Simulation summary

Compound & Symmetry & System & Theory & Remark & Result & expt. \\
\hline
Ag₅SbSe₄Br₂ & Amm2, #38 & - & r²SCAN+rVV10 & - & V/N 25 Å^3/atom & - \\
L12 Pd₃Pb & - & - & PET-OMAD-S (machine-learned potential) & - & G_VRH 50.86 GPa; Hill Young's modulus EH 136.4 GPa; C11 196.6 GPa; C12 115.6 GPa; C44 59.22 GPa; VRH Poisson's ratio 0.341 & - \\
MoTeSe & C2/m, #12 & ultrathin sheet, N = 2 layers & PET-MAD-S 1.6+D3(BJ) (machine-learned potential) & - & cleavage energy Ecl 0.4 J m⁻² & - \\
MoSe₂O₇ & P1, #1 & - & r²SCAN+rVV10 & - & V/N 14 Å^3/atom & - \\
calcium niobium oxide CaNb₂O₄ & Pbcm, #57 & - & DFT (r2SCAN) & - & Debye velocity vD 4.34 km/s; maximum speed of sound in any direction 8.37 km/s; minimum acoustic velocity v_min over all propagation directions 2.52 km/s; acoustic impedance Z (polycrystal) 39.4 MRayl; minimum lattice thermal conductivity at 300 K (Cahill model) 1.25 W/mK & - \\
ordered AlSb₀.₇₅As₀.₂₅ & R3m, #160 & - & PBE0 & - & theoretical lowest direct band-gap energy E_dir 1.752 eV & - \\
rock-salt ZrN & Fm3̄m, #225 & ε_biax = -0.75% in the (001) plane & PET-OMat-S (machine-learned potential) & without LO-TO splitting & highest-frequency Γ mode without LO–TO splitting 481 cm⁻¹ & - \\
radium iridium hydride Ra₂IrH₄ & I4/mmm, #139 & - & DFT (PBEsol) & - & e-ph-limited resistivity at 300 K, minimised over current direction 11.42 uOhm cm; electrical resistivity anisotropy ratio (max/min) 6.63; electron-phonon resistivity at 77 K in the Ziman approximation 3.28 uOhm cm; temperature coefficient of the phonon-limited resistivity at 300 K 0.379 % per K; electron mean free time in the Drude model at 300 K 26.9 fs; unscreened plasma energy ħω_p calculated with the PBEsol functional 3.38 eV & - \\
InB₃N₄ & P4̄3m, #215 & - & DFT (r2SCAN) & doubtful & directionally averaged hole effective mass (harmonic mean) 0.908 m_e & - \\
B2 LuPd & - & - & DFT (r2SCAN) & - & ⟨σ_abs⟩/V over the 700–1350 nm band for a small sphere in H₂O 4.8 μm² per μm³; ⟨σ_abs⟩/V over the 400–700 nm band for a small sphere in H₂O 38.7 μm² per μm³ & - \\
Sb₂ScFeO₆ & R3m, #160 & - & hybrid DFT (HSE06) & not the ground state & highest spin moment of any atom 4.209 Bohr magnetons & - \\
YScPt₂ intermetallic & Pmn2₁, #31 & - & DFT (r2SCAN) & - & V/N 20 Å^3/atom & - \\
ZnO & F-43m & -1% uniaxial strain along [001] & DFT (PBEsol) & - & V/N 12 Å^3/atom & unstrained ZnO (P63mc): volume 11.90 Å³/atom (298 K, diffraction) \\
sodium europium chloride NaEuCl₃ & Cmcm, #63 & - & r²SCAN+U, with Eu²⁺ and U = 5 eV & - & position of the lowest unoccupied 4f level (r2SCAN+U) 12.1 eV; top of the occupied 4f states (r2SCAN+U) 1.7 eV & - \\
thallium niobium sulfide TlNbS₃ & P6₃mc, #186 & - & DFT (r2SCAN) & - & mass density 5.14 g/cm3; formation energy ΔEcp relative to the most competing phases 83 meV atom⁻¹; atomization energy per atom 4.31 eV atom⁻¹ & - \\
AlVO4 & I-4 & - & hybrid DFT (HSE06) & - & theoretical Eg (direct) 5.18 eV & - \\
gadolinium aluminum oxide GdAlO₃ & R3̄c, #167 & - & DFT (r2SCAN) & - & mass density 7.50 g/cm3; formation energy ΔEcp relative to the most competing phases 10 meV atom⁻¹; atomization energy per atom 6.80 eV atom⁻¹ & GdAlO3 (perovskite, Pnma): density 7.44 g/cm³ (from unit-cell volume) \\
PbTeO₃ & R3m, #160 & - & hybrid DFT (HSE06) & - & theoretical energy gap 4.2 eV & - \\
TaMoCAs & P3m1, #156 & - & SevenNet-l3i5 (machine-learned potential) & - & V/N 14 Å^3/atom & - \\
B1 RbF & - & - & DFT (r2SCAN) & - & mass density 3.88 g/cm3; formation energy ΔEcp relative to the most competing phases -527 meV atom⁻¹; atomization energy per atom 3.68 eV atom⁻¹ & density 3.843 g/cm³ (rock salt, 300 K, X-ray density), cohesive energy 169.8 kcal/mol \\
AlSb & F-43m & at 0.5 GPa & PBE0 & - & theoretical lowest direct band-gap energy E_dir 3.166 eV & AlSb (zincblende, F-43m) at ambient pressure: smallest direct gap 2.3 eV (295 K, critical point E0, electroreflectance) \\
WTiS₂Se₂ & Cm, #8 & ultrathin sheet, layer number N = 1 & PBE+D3(BJ) & - & cleavage energy Ecl 0.6 J m⁻² & - \\
ordered Al₀.₅In₀.₅N & Cm, #8 & - & PET-OMAD-S (machine-learned potential) & - & V/N 13 Å^3/atom & - \\
titanium tin oxide TiSnO₃ & P3̄1m, #162 & - & DFT (r2SCAN) & - & ΔHf -2.5 eV atom⁻¹ & - \\
copper iron chloride CuFeCl₄ & Cmcm, #63 & - & r²SCAN+U+rVV10 & - & magnetic moment 0.0 Bohr magnetons per atom & - \\
calcium actinium telluride CaAc₂Te₇ & Cmcm, #63 & - & r²SCAN+rVV10 & - & ΔHf -1.3 eV atom⁻¹ & - \\
magnesium vanadium oxide MgVO₃ & R3̄, #148 & double counting: following, kelvin: 600 & PBEsol+DMFT at 600 K & - & magnetic-ion share of the DMFT DOS at the gap edge where that share is smaller (0 if gapless or if a wide band sets the gap) 0.0 % & - \\
scandium gallium nitride Sc₂GaN₃ & Cmc2₁, #36 & - & DFT (r2SCAN) & - & mass density 4.41 g/cm3; atomization energy per atom 5.68 eV atom⁻¹ & - \\
potassium manganese oxide KMnO₄ & Pnma, #62 & - & DFT (r2SCAN) & - & V/N 16 Å^3/atom & volume 16.20 Å³/atom (diffraction) \\
UGaSi & Imma & - & DFT (r2SCAN) & - & formation energy ΔEcp relative to the most competing phases -23 meV atom⁻¹; electronic DOS g(EF) 0.51 per eV per atom & - \\
tantalum niobium germanide Ta₂NbGe₆ & C222, #21 & - & MACE-MPA-0 (machine-learned potential) & - & G_VRH 116.3 GPa; Hill Young's modulus EH 288.5 GPa; highest Gamma-point phonon wavenumber of the calculated cell 248.1 cm⁻¹; ΔE_mix vs. P6222 TaGe₂ and P6222 NbGe₂ -0.507 meV atom⁻¹ & - \\
1T-SnSe₂ & P3̄m1, #164 & ultrathin sheet, layer number N = 1 & PBE+D3 & - & conduction-band effective mass 0.33 m_e & - \\